formula  measured  theory  Reuss bulk modulus at 300 K by r2SCAN [GPa]
TiO2-II  bulk modulus = 206 GPa (quasi-hydrostatic compression in a laser-heated diamond anvil cell)  r2SCAN, Reuss's bound at 300 K  219.3